Calculated properties

| formula | symmetry | case | theory | remark | result | expt. |
|---|---|---|---|---|---|---|
| TlNaN | C2/m, No. 12 | - | DFT (r2SCAN) | - | calculated energy gap 0.00 eV | - |
| half-Heusler NiScSb | F-43m, No. 216 | - | DFT (r2SCAN) | - | electronic contribution to the dielectric constant from r2SCAN 16.59 | - |
| Ga2Co2Ca | I4/mmm, No. 139 | constrained to the CaCo2Si2 lattice | PET-OMat-S (machine-learned potential) | - | C44 41.36 GPa; polycrystalline Poisson's ratio ν (Hill average) 0.385; polycrystalline longitudinal elastic wave velocity vl 5.291 km/s; speed of sound (shear waves, polycrystal) 2.287 km/s; Debye temperature (elastic) 311.6 K | - |
| FeLaPoO6 | P-31c, No. 163 | - | r2SCAN+U | - | ⟨μ_spin(Fe)⟩ including induced moments 5 Bohr magnetons | - |
| amorphous Te0.73As0.16Ge0.11 | - | - | r2SCAN+rVV10 | a learned potential made the glass; its conductivities tend to be high | Cahill-Pohl minimum thermal conductivity at 300 K 0.24 W/mK; Cahill-Pohl lower limit to the thermal conductivity at high T 0.24 W/mK; longitudinal speed of sound 2.21 km/s; S-wave velocity 1.19 km/s | - |
| AcTlS2 | R-3m, No. 166 | - | r2SCAN+rVV10 | - | hull distance 44 meV atom⁻¹; atomization energy per atom 4.81 eV/atom; theoretical density 6.68 g cm⁻³; ΔHf (incl. SOC) -1.680 eV/atom | - |
| LiZrIrGe | F-43m | - | DFT (r2SCAN) | - | calculated energy gap 1.84 eV | - |
| Co4Pd | I4/m | double counting: fixed, bands: pbesol, kelvin: 600 | PBEsol+DMFT at 600 K with a fixed double counting, paramagnetic | - | calculated paramagnetic-phase band gap from dynamical mean-field theory 0.0 eV; mass enhancement m*/m from DFT+DMFT 2.54; γ per formula unit (DMFT) 85.4 mJ/(mol K²); largest long-time local moment (z component, paramagnetic DMFT) 0.99 Bohr magnetons; max. local √⟨m_z²⟩ (DMFT) 1.69 Bohr magnetons | - |
| HgI3 | C2, No. 5 | - | hybrid DFT (HSE06) | doubtful: it relaxed to a cell whose proportions differ from the given one's by over 8% | cell volume per atom 51.4 Å^3/atom | - |
| Al2GaScN4 | P-42m, No. 111 | biaxially strained by +1% in the (001) plane | DFT-PBEsol | - | cell volume per atom 11.7 Å^3/atom | - |
| La2Be2O5 (lanthanum beryllate) | C2/c, No. 15 | - | DFT (r2SCAN) | - | shear modulus 82 GPa; elastic modulus 210 GPa | - |
| InGaZnO4 (IGZO) | P2/m, No. 10 | Zn vacancy adjacent to a Sn-for-In substitution, ordered alloy structure | hybrid DFT (HSE06) | the host may rearrange around Sn_In–v_Zn(+1); Sn_In–v_Zn can rearrange into a lower defect; shallow levels aren't counted | maximum stable defect charge q 1 e | - |
| CaV2O9P2 | Pnma, No. 62 | - | r2SCAN+U | - | electron DOS mass mde 15 mₑ; CB effective density of states at 300 K 1.4e+21 cm^-3; energy separation to the next conduction band of the same spin 0.00 eV; opposite-spin CB edge relative to the overall CB minimum 1.24 eV; hole mass 4.3 mₑ; m*_DOS,h 3.5 mₑ | - |
| Sn3Gd | P4/mmm, No. 123 | under uniaxial strain of -1% in the [110] direction | DFT (r2SCAN) | - | cell volume per atom 25.9 Å^3/atom | unstrained Sn3Gd (Pm-3m): volume 25.46 Å³/atom (diffraction) |
| Hg3BiSeS3Br | P2_13, No. 198 | - | DFT (r2SCAN) | - | electronic contribution to the dielectric constant from r2SCAN 6.08 | - |
| trigonal HfS2(0001) covered by orthorhombic Nb2C(201) | - | - | r2SCAN+rVV10 | - | d_min (film–substrate) 2.39 Å; interfacial dipole -1.27 eV | - |